{"compound": "rhombohedral Rb2MnNp3S8 (rubidium manganese neptunium sulfide)", "space_group": "R3m, #160", "method": "r2SCAN+rVV10", "in-plane (ab) electron effective mass [m0]": 30}
{"compound": "orthorhombic LiPuHfS4 (lithium plutonium hafnium sulfide)", "space_group": "Imma, #74", "method": "r²SCAN", "absolute local spin moment on Pu including SOC [μ_B]": 4.49, "total spin magnetization with SOC [μB per formula unit]": 4.85}
{"compound": "hexagonal N2 Si1 Ti4 Zn1", "space_group": "P-6m2, #187", "method": "r²SCAN", "volume-normalized absorption cross section of a small nanosphere in water (400–700 nm) [μm²/μm³]": 16, "volume-normalized absorption cross section of a small nanosphere in water (700–1350 nm) [μm²/μm³]": 5.2}
{"compound": "cubic intermetallic ZrNi4Cu", "space_group": "F-43m, #216", "system": "Zr_Cu^{0}, relative to the pure elements, supercell of 24 atoms", "method": "MS-PBEl", "remark": "doubtful: it includes the strain energy of another functional's geometry", "defect formation energy [eV]": -0.46}
{"compound": "Ba3InB9O18", "space_group": "P63/m", "method": "r²SCAN", "average volume per atom [Å³ per atom]": 11.9}
{"compound": "hexagonal Y6PdSi2 (yttrium palladium silicide)", "space_group": "P-62m, #189", "method": "r²SCAN", "wavelength at the reflectance minimum [nm]": 560, "R at the reflectance dip [%]": 39}
{"compound": "tetragonal Ge1 Ir2 La1 P1", "space_group": "P4/nmm, #129", "method": "r²SCAN", "bulk modulus [GPa]": 179}
{"compound": "trigonal intermetallic Ca2MgGa6", "space_group": "P-3m1, #164", "method": "r²SCAN", "gallium 4s occupation number per atom": 1.2, "occupied Ga 4s band center relative to the Fermi level [eV]": -5.93, "gallium 4p occupation number per atom": 2.4, "occupied Ga 4p band center relative to the Fermi level [eV]": -2.97}
{"compound": "C15 ScIr2", "space_group": "Fd-3m", "method": "rVV10", "average volume per atom [Å³ per atom]": 17.4, "measured": "volume 16.53 Å³/atom (diffraction)"}
{"compound": "orthorhombic Ba3 Nb1 O1 P3", "space_group": "Pnma, #62", "system": "(011) slab, top layer BaP, then BaP and NbO, from the bulk band edges", "method": "HSE06", "CBM depth below vacuum [eV]": 1.99}
{"compound": "Bi3S4", "space_group": "C2/m", "system": "(001) surface, ending in half a plane of S over half a plane of Bi, half a plane of S and Bi", "method": "r2SCAN+rVV10", "electron work function [eV]": 4.22}
{"compound": "monoclinic Na3Dy2YTe6 (sodium dysprosium yttrium telluride)", "space_group": "C2/m, #12", "method": "r2SCAN+rVV10", "electron effective mass along b [m0]": 0.40, "electron effective mass me* along the a direction [m0]": 0.40, "me* (⊥ ab) [m0]": 0.63}
{"compound": "rhombohedral Al4 As4 Cd1 Se1", "space_group": "R3m, #160", "method": "r²SCAN", "distance to the convex hull [meV atom⁻¹]": 11, "cohesive energy [eV per atom]": 3.59, "calculated density [g/cm³]": 4.17}
{"compound": "monoclinic MnFeCl5 (manganese iron chloride)", "space_group": "C2/c, #15", "method": "r2SCAN+U+rVV10", "formation energy from the elements [eV per atom]": -1.23}
{"compound": "BaMoO3", "space_group": "Cm", "method": "r2SCAN+U", "average atomic basin volume of barium from Bader analysis [Å³]": 22.9, "average atomic basin volume of molybdenum from Bader analysis [Å³]": 10.1, "average atomic basin volume of oxygen from Bader analysis [Å³]": 13.3}
{"compound": "hexagonal intermetallic Ca3Pd2In3", "space_group": "P-62m, #189", "method": "r²SCAN", "real permittivity ε′ at 633 nm": -8.8, "imaginary permittivity ε″ at 633 nm": 12}
{"compound": "Ba3Ag4Sn4", "space_group": "Immm", "method": "r²SCAN", "ρλ along the worst axis [×10⁻¹⁶ Ω m²]": 37.7}
{"compound": "cubic intermetallic RhInSn", "space_group": "F-43m, #216", "method": "r²SCAN", "real permittivity ε′ at 633 nm": -0.19, "imaginary permittivity ε″ at 633 nm": 8.5}
{"compound": "tetragonal Ca11 O18 S1 Si4", "space_group": "I4/mmm, #139", "system": "(101) slab, top layer Ca, then 2 O, from the bulk band edges", "method": "HSE06", "surface ionization energy [eV]": 5.90}
{"compound": "rhombohedral intermetallic La8CoRh3", "space_group": "R-3m, #166", "method": "r²SCAN", "Fermi-level density of states [per eV per atom]": 0.88}
{"compound": "orthorhombic Ba3 O10 Ru1 Sn2 Sr1", "space_group": "Cmmm, #65", "method": "r²SCAN", "remark": "the magnetic order is undecided", "net magnetic moment μ [μB/atom]": 0.12}
{"compound": "orthorhombic intermetallic Zr6NbIn5", "space_group": "Cmmm, #65", "method": "r²SCAN", "average atomic basin volume of zirconium from Bader analysis [Å³]": 18.2, "average atomic basin volume of niobium from Bader analysis [Å³]": 22.8, "average atomic basin volume of indium from Bader analysis [Å³]": 25.8}
{"compound": "cubic Ba2MnUO6 (barium manganese uranium oxide)", "space_group": "Fm-3m, #225", "method": "r2SCAN+U", "highest O NQR frequency [MHz]": 0.303}
{"compound": "orthorhombic Bi1 Ge2 La2", "space_group": "Cmmm, #65", "method": "r2SCAN+rVV10", "wavelength at the reflectance minimum [nm]": 430, "R at the reflectance dip [%]": 47}
{"compound": "Ni2Si on top of Si(001), with O segregation", "method": "r2SCAN with HSE06 band edges", "remark": "this method failed its lab check", "n-SBH [eV]": 0.54, "p-SBH [eV]": 0.58}
{"compound": "Rb2MnS2", "space_group": "Ibam", "method": "r²SCAN", "mean-field critical temperature [K]": 758, "Curie–Weiss θ [K]": -783}
{"compound": "monoclinic Ag2 Cd1 Ge1 Se3 Te1", "space_group": "Cm, #8", "system": "uniaxial strain ∥ [100]: +1%, transverse dimensions constant", "method": "r²SCAN", "strain energy [meV atom⁻¹]": 0.596, "uniaxial tensile stress (negative in compression) [GPa]": 0.745}
{"compound": "orthorhombic BaCaZr2O6 (barium calcium zirconium oxide)", "space_group": "Imm2, #44", "method": "r2SCAN + spin-orbit coupling", "magnitude of the valence-band spin splitting [meV]": 0.00, "conduction-band spin splitting [meV]": 6, "coefficient α of the linear-in-k spin splitting in the conduction band [eV Å]": 0.12}
{"compound": "Sc2Ag4Zn5", "space_group": "Fmmm", "method": "r²SCAN", "bare Drude plasma energy [eV]": 3.96, "lowest bare plasma energy over all polarisations [eV]": 3.45, "lowest-energy plasmon [eV]": 10.51, "−Re(ε)/Im(ε) at a wavelength of 633 nm": 0.62, "fraction of incident sunlight absorbed by an opaque specimen [%]": 35, "visible light transmittance of a 10 nm film [%]": 32}
{"compound": "tetragonal TmPt2Si2 (thulium platinum silicide)", "space_group": "I4/mmm, #139", "system": "(103) slab, top layer Pt, then Si", "method": "r²SCAN", "surface energy γ [J/m^2]": 1.21}
{"compound": "Ga4NAs3", "space_group": "Amm2", "method": "GFN1-xTB (tight binding)", "average volume per atom [Å³ per atom]": 21.1}
{"compound": "cubic YNiSb (yttrium nickel antimonide)", "space_group": "F-43m, #216", "method": "r²SCAN", "powder SHG coefficient [pm/V]": 167, "largest second-harmonic generation d coefficient for all-parallel polarisations [pm/V]": 229, "index of refraction (n)": 4.084, "nonlinear optical Miller delta δM [pm/V]": 0.043}